Computed values

r²SCAN run on hexagonal YFeCo3B (yttrium iron cobalt boride) [P6/mmm] finished: max. atomic-sphere spin moment ms = 2.94 μB, total energy of the lowest non-AM ordering minus that of the lowest AM ordering = -149 meV per magnetic atom [expt.: ordered moment = 1.9 μB (for Fe, 300 K, 2c site, neutron diffraction)]
r²SCAN run on hexagonal Ti2Mn3Ru intermetallic [P63/mmc] finished: max. atomic-sphere spin moment ms = 2.62 μB, total energy of the lowest non-AM ordering minus that of the lowest AM ordering = -46 meV per magnetic atom
r²SCAN run on monoclinic MnFeP2 (manganese iron phosphide) [P21/m] finished: max. atomic-sphere spin moment ms = 2.16 μB
r2SCAN+rVV10 run on monoclinic AuCrTe4 (gold chromium telluride) [P2/m] finished: max. atomic-sphere spin moment ms = 3.13 μB
r²SCAN run on monoclinic Y4MgFe intermetallic [C2/m] finished: max. atomic-sphere spin moment ms = 2.32 μB
r²SCAN run on Mn [Cmcm] finished: max. atomic-sphere spin moment ms = 3.78 μB [expt.: Mn (I-43m): ordered moment = 1.7 μB (for Mn)]
r²SCAN run on orthorhombic NbV4Ga intermetallic [Cmmm] finished: max. atomic-sphere spin moment ms = 1.20 μB
r2SCAN+rVV10 run on orthorhombic Rb2CuMoSe4 (rubidium copper molybdenum selenide) [Fddd] finished: max. atomic-sphere spin moment ms = 0.63 μB
r2SCAN+U run on tetragonal Mg14ZnCoO16 (magnesium zinc cobalt oxide) [P4/mmm] finished: max. atomic-sphere spin moment ms = 2.59 μB
r²SCAN run on MoNi14Ge [P4/mmm] finished: max. atomic-sphere spin moment ms = 0.95 μB
r²SCAN run on monoclinic Li2MnSnS4 (lithium manganese tin sulfide) [Pc] finished: max. atomic-sphere spin moment ms = 4.20 μB, total energy of the lowest non-AM ordering minus that of the lowest AM ordering = -2.8 meV per magnetic atom
r²SCAN run on tetragonal HgMn(SCN)4 [I-4] finished: max. atomic-sphere spin moment ms = 3.92 μB
r²SCAN run on tetragonal CeCu2Si2 (cerium copper silicide) [I4/mmm] finished: max. atomic-sphere spin moment ms = 0.80 μB [expt.: ordered moment = 0.1 μB (ThCr2Si2 type, for Ce, A-type, slight Si excess, spin-density wave, approximate)]
r²SCAN run on tetragonal Zr3FeRu2 intermetallic [P4/mmm] finished: max. atomic-sphere spin moment ms = 1.49 μB
r2SCAN+U run on monoclinic Na2MgMnO4 (sodium magnesium manganese oxide) [P2/m] finished: max. atomic-sphere spin moment ms = 2.68 μB
r²SCAN run on tetragonal VCu2Au3 intermetallic [P4/mmm] finished: max. atomic-sphere spin moment ms = 2.12 μB
r2SCAN+U run on triclinic MnTiO3 (manganese titanium oxide) [P-1] finished: max. atomic-sphere spin moment ms = 4.10 μB [expt.: MnTiO3 (R-3): ordered moment = 4.55 μB (powder, for Mn, 4.2 K, neutron diffraction)]
r2SCAN+U run on orthorhombic Mn6O5F7 [Amm2] finished: max. atomic-sphere spin moment ms = 3.60 μB
r2SCAN+U run on orthorhombic RaLa2Cr2TiO9 [Cmmm] finished: max. atomic-sphere spin moment ms = 2.34 μB
r2SCAN+rVV10 run on monoclinic RhF5 (rhodium fluoride) [C2/c] finished: max. atomic-sphere spin moment ms = 0.92 μB, total energy of the lowest non-AM ordering minus that of the lowest AM ordering = -1.5 meV per magnetic atom
r²SCAN run on tetragonal ScCo4P2 (scandium cobalt phosphide) [P42/mnm] finished: max. atomic-sphere spin moment ms = 1.08 μB, avg. spin splitting (VBM − 1 eV to VBM) = 0.019 eV, average spin splitting in the lowest 1 eV of unoccupied states = 0.028 eV, maximum current spin polarization = 0.0 %, total energy of the lowest non-AM ordering minus that of the lowest AM ordering = 17 meV per magnetic atom
r²SCAN run on Ti4V9Al11 [Cmmm] finished: max. atomic-sphere spin moment ms = 1.64 μB, total energy of the lowest non-AM ordering minus that of the lowest AM ordering = -93 meV per magnetic atom
r2SCAN+rVV10 run on tetragonal Ba7AgBi2O2 (barium silver bismuth oxide) [I4/mmm] finished: max. atomic-sphere spin moment ms = 0.34 μB
r2SCAN+U+rVV10 run on monoclinic FeBAs2O6 [C2/c] finished: max. atomic-sphere spin moment ms = 3.95 μB